Simulation summary

Hf2 Si2 Ti1 Zr1 in Fmm2 was studied in TM, where its volume equals 17.8 Å³ per atom.
Ag1 Ga1 Sc1 in Amm2 was studied in r²SCAN, where its volume equals 18.4 Å³ per atom.
Within r²SCAN, Fr1 O6 Te2 in R-3m is found to have a volume of 15.9 Å³ per atom.
Mn1 Ni1 Rh2 in I-4m2 was studied in r²SCAN, where its volume equals 13.0 Å³ per atom.
Cr2 O11 Ta2 in R-3m was studied in rVV10, where its volume equals 14.5 Å³ per atom.
S1 Zn1 in P3m1 (+1% biaxial strain in the (10-10) plane) was studied in PET-OMAD-S (machine-learned potential), where its volume equals 19.4 Å³ per atom. As measured, unstrained S1 Zn1 (16-layer polytype, P63mc) has a volume of 19.78 Å³/atom (diffraction).
Na2 Nb1 O6 Ta1 in Imm2 was studied in GGA-PBEsol, where its volume equals 12.3 Å³ per atom.
Fe1 Pt9 Ta2 in P4/mmm was studied in r²SCAN, where its volume equals 15.4 Å³ per atom.
Ag1 C4 N4 Pt1 in Cmcm was studied in rVV10, where its volume equals 18.4 Å³ per atom.
Within r²SCAN, La3Hf4N3 in P312 is found to have a volume of 20.5 Å³ per atom.
O6 V1 Y3 in R-3 was studied in r2SCAN+U, where its volume equals 13.6 Å³ per atom.
Be1 Hg1 S2 Se2 Zn2 in P2 was studied in HSE, where its volume equals 21.3 Å³ per atom.
At1 Br2 Zr1 in Ama2 was studied in r2SCAN+rVV10, where its volume equals 34.4 Å³ per atom.
Within r²SCAN, Ba2 Pt2 Sr1 in P4/mbm is found to have a volume of 31.9 Å³ per atom.
triclinic BiNiO3 was studied in r2SCAN+U+rVV10, where its volume equals 11.6 Å³ per atom.
Br5 Pu1 Th1 in P21/m was studied in r2SCAN+rVV10, where its volume equals 30.0 Å³ per atom.